DFT results

formula  symmetry  case  method  remark  result  measured
hcp Sr  P63/mmc  -  PBEsol  -  density of states within about 0.2 eV of the Fermi level 1.371 states/eV per atom; mean Fermi velocity 2.481 10⁵ m/s; Drude plasma energy (mean over directions) 2.179 eV; Drude plasma energy (in the basal plane) 2.010 eV; Drude plasma energy (along c) 2.482 eV; resistivity times mean free path, ρλ (mean over directions) 29.61 10⁻¹⁶ Ω m²  -
mullite-type Al<sub>4</sub>Bi<sub>2</sub>O<sub>9</sub>  -  -  HSE06  -  magnetic moment 0.00 μB per atom  -
CdHgSe<sub>2</sub>  P-4m2  -  PET-MAD-S 1.6 (machine-learned potential)  -  formation energy -0.51 eV per atom  -
CeMg2Si2-type As<sub>2</sub>BaPd<sub>2</sub>  -  -  r2SCAN+rVV10  -  share of sunlight that a flat surface absorbs 52 %; plasmonic quality −ε1/ε2 at 800 nm 0.05  -
LaOS  Cmce  -  r2SCAN  -  bulk modulus 93 GPa  -
Al<sub>3</sub>CuPt  P-3m1  point defect Pt<sub>i</sub><sup>0</sup>, 30-atom cell, from the pure elements  PBE  -  formation energy -1.66 eV  -
F<sub>4</sub>KOV  Pna2<sub>1</sub>  -  r2SCAN  -  magnetic moment 0.00 μB per atom  -
AuCu3-type In<sub>3</sub>U  -  -  r2SCAN  -  largest atomic moment 2.56 μB; magnetisation 0.00 T; size of the spin polarisation at Fermi level 0.0 %; lead of parallel spins over the best other order -41 meV per magnetic atom  ordered moment 1 μB (AuCu3 type, for U, neutron diffraction or Mössbauer)
AsLaOPd  P4/nmm  -  PBE  -  density 7.37 g/cm³; cohesive energy 5.40 eV/atom; states at Fermi level 0.40 per eV per atom  -
Cu<sub>2</sub>GaInO<sub>4</sub>  R-3m  -  PBEsol  doubtful  mean electronic relative permittivity 5.729; mean lattice thermal conductivity at 300 K 11.86 W/(m K); lattice thermal conductivity across the c axis at 300 K 9.947 W/(m K); lattice thermal conductivity along the c axis at 300 K 15.69 W/(m K); mean lattice thermal conductivity at 300 K with a single isotope of each element 12.01 W/(m K); long-wavelength refractive index (mean over directions) 2.394  -
Ba3CdO4  Pm-3m  -  LDA  -  elastic Debye temperature 307.9 K  -
CaSnO3  I4/mcm  -  HSE06  -  volume 12.5 Å³ per atom  CaSnO3 (Pm-3m): volume 10.97 Å³/atom (diffraction)
Au<sub>4</sub>Li<sub>5</sub>Mg<sub>7</sub>  P-43m  -  r2SCAN  -  magnetic moment 0.00 μB per atom  -
CInTi<sub>2</sub> MAX phase  -  at 10 GPa  r2SCAN  -  volume 14.1 Å³ per atom  -
BeS<sub>2</sub>Zn  P3m1  +3% uniaxial strain along [0001], other dimensions held  LDA (VWN)  -  electron effective mass 0.23 electron masses  -
C<sub>3</sub>PbSc<sub>6</sub>Tl<sub>2</sub>Y<sub>3</sub>  P4/mmm  -  linear response in PBEsol  -  electron-phonon coupling λ 0.12  -
Y2SiO4Se  Pbcm  -  HSE06  -  formation energy -3.17 eV per atom  -
CoMn<sub>4</sub>Sb<sub>4</sub>  Pmm2  -  r2SCAN  -  volume 19.6 Å³ per atom  -
matlockite (ClFPb)  -  -  r2SCAN, of the electrons alone  -  birefringence 0.123; refractive index 2.083  refractive index 2.15 (single crystal, at 420 nm)
As<sub>3</sub>Ca<sub>2</sub>Li<sub>3</sub>Mg  R3m  -  HSE06  -  calculated band gap 1.88 eV  -
LaNaS<sub>2</sub>  P6<sub>3</sub>mc  -  DD-r2SCANH with spin-orbit coupling  -  calculated band gap 4.17 eV  -
wolframite-type FeO<sub>4</sub>V  P2/c  -  r2SCAN+U  -  holes' least distance to the next band, among the states near their edge 0.16 eV; hole mass in the lightest direction 1.14 mₑ; hole mass in the heaviest direction 3.37 mₑ; holes' distance to the next band at their edge 0.41 eV; distance from the electrons' edge to the other spin's 0.00 eV; distance from the holes' edge to the other spin's 0.00 eV  -
Ba2CdWO6  R-3  -  HSE06  -  volume 14.6 Å³ per atom  -
LiBeB4N5  Pbcm  -  the Bethe-Salpeter equation (on r2SCAN's bands)  -  total oscillator strength of the first bright exciton 4.31 per nm³; height of the lowest singlet exciton above the lowest triplet 156.2 meV; best-polarised oscillator strength of the first bright exciton 12.9 per nm³; binding energy of the lowest singlet exciton by the Bethe-Salpeter equation 0.819 eV; height of the first bright exciton above the lowest singlet 0.000 meV; separation of the lowest singlet from the first that isn't dark 0.000 meV  -
AlH3  R-3c  at 3 GPa  HSE06@PBE  -  calculated smallest direct gap 4.162 eV  AlH3 (R-3c) at ambient pressure: optical gap 3.72 eV (powder, UV-vis diffuse reflectance absorption edge)
CrS<sub>2</sub>  P-3m1  -  SCAN  -  magnetic moment 0.72 μB per atom  -
CdHgSiTe<sub>4</sub>  P-42<sub>1</sub>m  -  r2SCAN+rVV10  -  volume 33.7 Å³ per atom  -
Cs2CaTe2  P-3m1  -  r2SCAN+rVV10  -  magnetic moment 0.00 μB per atom  -
ClNa  P6<sub>3</sub>/mmc  -  PBE  -  shear modulus 5.6 GPa; Young's modulus 15 GPa  ClNa (Fm-3m): shear modulus 14.6 GPa, Young's modulus 40.1 GPa
Ge<sub>2</sub>MgMo<sub>2</sub>  P4/mbm  -  a learned potential, on a structure that the potential relaxed and DFT didn't  -  volume by a learned potential, on a structure that it relaxed and DFT didn't 15.50 Å³ per atom; formation energy by a learned potential, on a structure that it relaxed and DFT didn't -0.061 eV per atom; energy above rivals by a learned potential, on a structure that it relaxed and DFT didn't 158 meV per atom  -
wurtzite BN  -  +2.25% shear strain between [11-20] and [0001]  PBEsol  -  mean distance to the nearest neighbour 1.553 Å; shortest distance from B to its first shell of neighbours 1.553 Å; longest distance from B to its first shell of neighbours 1.575 Å  -
As<sub>2</sub>B<sub>3</sub>Sb  P3m1  -  HSE06  -  calculated band gap 1.33 eV  -